DFT results

[PBEsol] VPt in P2₁/m (remark: doubtful: it relaxed to a cell whose proportions differ from the given one's by over 8%): volume = 14 Å3/atom [measured: VPt (P4/mmm): volume = 14.08 Å³/atom (diffraction)]
[r2SCAN] AgTa₂Te₄ in C2/m: volume = 26 Å3/atom